Computed values

- alpha-quartz silica (#154), substitutional fluorine on the oxygen site (F$_{\mathrm{O}}$): HSE (1+/1-) transition level above the valence band 5.19 eV, (1+/1-) transition level below the conduction band 2.62 eV
- AgAuTeSe$_{3}$ (#11), selenium vacancy (V$_{\mathrm{Se}}$), site 2e, (x, y, z) = (0.4, 0.25, 0.35), μ limit with the lowest defect E$_{form}$: r²SCAN+rVV10 with HSE06 band edges (remark: further charges may be stable) defect formation energy of the +2 charge state for E$_{F}$ at the valence band edge 2.03 eV, defect formation energy of the +1 charge state for E$_{F}$ at the valence band edge 2.08 eV, defect formation energy of the 0 charge state for E$_{F}$ at the valence band edge 1.37 eV
- Zn$_{5}$TeSe$_{4}$ (#119): r²SCAN root mean square atomic displacement (Zn, ∥ c, 298 K) 0.114 Å, 298 K rms displacement ⟨u_⊥c²⟩^(1/2) of zinc atoms 0.113 Å, root mean square atomic displacement (Te, ∥ c, 298 K) 0.097 Å, 298 K rms displacement ⟨u_⊥c²⟩^(1/2) of tellurium atoms 0.099 Å, root mean square atomic displacement (Se, ∥ c, 298 K) 0.097 Å, 298 K rms displacement ⟨u_⊥c²⟩^(1/2) of selenium atoms 0.095 Å
- Ti-Fe compound TiFe (#65): PBEsol+DMFT largest paramagnetic-state d-shell local moment at long times 0.392 μ_B, max. instantaneous d moment 1.779 μ_B, quasiparticle mass renormalization 1.488
- Ni5B2P (I4/mcm): r²SCAN V$_{zz}$ at the B nucleus -0.10 ×10²¹ V/m², asymmetry parameter η of the B EFG tensor 0.00, magnitude of the B quadrupole coupling constant 0.094 MHz, maximum boron nuclear quadrupole resonance (NQR) frequency 0.047 MHz, V$_{zz}$ at the P nucleus 3.49 ×10²¹ V/m², asymmetry parameter η of the P EFG tensor 0.00
- calcium mercury telluride (CaHg$_{2}$Te$_{3}$) (#9): G0W0 with spin-orbit coupling calculated band gap 1.16 eV
- SrGe$_{3}$S$_{4}$ (#6): r²SCAN shear modulus μ 26.1 GPa, Young modulus 64.3 GPa, Poisson coefficient 0.23, crystallographic density D$_{x}$ 4.02 g/cm³, bulk modulus (K) 39.1 GPa, A$_{U}$ 1.0
- Li4CrPaO6 (C2): r²SCAN+U V$_{zz}$ at the Cr nucleus -0.89 ×10²¹ V/m², asymmetry parameter η of the Cr EFG tensor 0.13, magnitude of the Cr quadrupole coupling constant 3.24 MHz, maximum chromium nuclear quadrupole resonance (NQR) frequency 1.62 MHz
- francium sodium molybdenum chloride (Fr$_{2}$NaMoCl$_{6}$) (#225): r²SCAN+U+rVV10 hull distance 0.0 meV per atom, crystallographic density D$_{x}$ 4.53 g/cm³, ΔH$_{f}$ (incl. SOC) -1.926 eV atom⁻¹
- In(IO3)2(OH)·H2O (P-1): r²SCAN+rVV10 mean atomic volume 12.5 Å³/atom [observed: volume = 13.04 Å³/atom (293 K, diffraction)]
- strontium nickel phosphide (SrNi$_{2}$P$_{3}$) (#14): HSE calculated band gap 0.39 eV
- TlCaPO$_{4}$ (#11): r²SCAN+rVV10 Tl 6s orbital occupancy per atom 1.9, Tl 6s-band center vs. VBM (occupied states) -2.13 eV, Tl 6p orbital occupancy per atom 0.5, Tl 6p-band center vs. VBM (occupied states) -2.62 eV, P 3p orbital occupancy per atom 1.1, P 3p-band center vs. VBM (occupied states) -4.53 eV
- Y5CuGa4 (P4/mmm), (101) surface, 10.2 Å film: HSE workfunction 3.66 eV
- alpha-bismuth oxide (#14), substitutional nitrogen on the oxygen site (N$_{\mathrm{O}}$), at (0.28, 0.2, 0.21) on a 4e lattice site: HSE (3+/2+) triple donor level above the valence band 1.01 eV, (3+/2+) triple donor level below the conduction band 2.36 eV
- Y$_{3}$ONS$_{2}$ (#12): r²SCAN bulk modulus 90 GPa
- Ag$_{2}$C$_{2}$O$_{5}$ (#1): r²SCAN bulk modulus 46 GPa
- Na2TmReN4 (Pmn21): r²SCAN mean atomic volume 15.7 Å³/atom
- cesium lanthanum chloride (Cs$_{3}$LaCl$_{6}$) (#15): r²SCAN+rVV10 Cs 5p orbital occupancy per atom 6.0, Cs 5p-band center vs. VBM (occupied states) -5.88 eV, La 5d orbital occupancy per atom 1.6, La 4f orbital occupancy per atom 0.2, La 4f-band center vs. VBM (occupied states) -0.54 eV, Cl 3p orbital occupancy per atom 5.6
- nickel tin antimonide (Ni$_{2}$Sn$_{2}$Sb) (#11): r²SCAN Re ε$_{r}$ at 633 nm wavelength -9.3, imaginary permittivity ε″ at 633 nm 28
- thallium bismuth neptunium telluride (Tl$_{3}$Bi$_{2}$NpTe$_{6}$) (#12): r²SCAN+rVV10 closest Bi–Te contact distance 3.14 Å, closest Np–Te contact distance 3.16 Å, closest Tl–Te contact distance 3.41 Å
- iron(III) selenate (Fe$_{2}$(SeO$_{4}$)$_{3}$) (#14): r²SCAN+U effective hole mass along a direction tilted 7° from the normal to the b–c plane 9.9 m0, effective mass of holes in the b direction 11 m0, hole effective mass m$_{h}$* at 7° from [001] 18 m0
- α-NaFeO2-type SrHfN$_{2}$, antisite strontium on the hafnium sublattice (Sr$_{\mathrm{Hf}}$), in the growth environment that most promotes this defect: r²SCAN with HSE06 band edges energy of defect formation with the Fermi level at the gap centre 3.20 eV
- zirconium tin selenide (ZrSn$_{2}$Se$_{4}$) (#55), treated as non-magnetic: r²SCAN+rVV10 formation enthalpy -0.91 eV atom⁻¹
- actinium chromium selenide (AcCr$_{4}$Se$_{8}$) (#166): r²SCAN+rVV10 average QTAIM charge of Cr 1.25 e, average QTAIM charge of Ac 2.07 e, average QTAIM charge of Se -0.88 e